Calculated properties

Compound, Space group, System, lab value, Method, Electronic heat capacity coefficient [mJ/(mol K²)]
CaTiPt2In, I-4m2, -, -, PBEsol+DMFT, 15.020
MoP2, Cmc21, -, -, PBEsol+DMFT, 1.416
Ti2NiAg, Fm-3m, -, -, PBEsol+DMFT, 22.952
Cr2B, I4/mcm, -, "Cr2B (Fddd): Sommerfeld coefficient = 11.1 mJ/(mol K²) (from 2 to 10 K, from the heat capacity, on a polycrystal)", PBEsol+DMFT, 7.983
Co2PtAl3, P4/mmm, -, -, PBEsol+DMFT, 5.442
GdNi4In, F-43m, -, -, PBEsol+DMFT, 13.452
Fe2MoTe6, C2/m, -, -, PBEsol+DMFT, 12.834
Ta3VCr2Co2, I4mm, -, -, PBEsol+DMFT, 22.496
TiMoN, Imma, -, -, PBEsol+DMFT, 5.016
Ti3Mo3N4, P4mm, -, -, PBEsol+DMFT, 16.44
CuNiS2, P63/mmc, -, -, PBEsol+DMFT, 7.220
Co3PdTe8, C2/m, -, -, PBEsol+DMFT, 14.34
TiIrAs, P-62m, -, -, PBEsol+DMFT, 7.164
CoCN2, P63/mmc, -, -, PBEsol+DMFT, 5.528
Ti6Co5Cu, Immm, -, -, PBEsol+DMFT, 59.76
Ta2NbW5, Fmm2, -, -, PBEsol+DMFT, 8.024
YTiNbIr2, I-4m2, -, -, PBEsol+DMFT, 8.280
ScNbGe(001), I4/mmm, 14.8 Å thick film, -, PBEsol+DMFT, 7.548
Hf2CrZn, P4/mmm, -, -, PBEsol+DMFT, 11.236
ScIrCoB2, I-4m2, -, -, PBEsol+DMFT, 5.305
Ba2CoPtN, P4/mmm, at 6 GPa, -, PBEsol+DMFT, 88.35
SrNiIrSn2, P4/nmm, -, -, PBEsol+DMFT, 8.125
RuNiCu, P3m1, -, -, PBEsol+DMFT, 11.685
ZrNbC2, P-6m2, at 5 GPa, -, PBEsol+DMFT, 5.108
L10 VRh, -, -, -, PBEsol+DMFT, 7.000
RuPt, Pmma, -, -, PBEsol+DMFT, 8.702
ScCoPdAl(110), F-43m, 4.3 Å thick film, -, PBEsol+DMFT, 7.928
La3Ni2, I4/mmm, -, -, PBEsol+DMFT, 16.065
CoAuIn3, P3m1, -, -, PBEsol+DMFT, 4.765
CoNiCu3Al5(110), P4mm, 6.2 Å thick film, -, PBEsol+DMFT, 17.29
Sr2TiNbO6, Fm-3m, -, -, PBEsol+DMFT, 8.19
CoNi5, P-6m2, -, -, PBEsol+DMFT, 111.54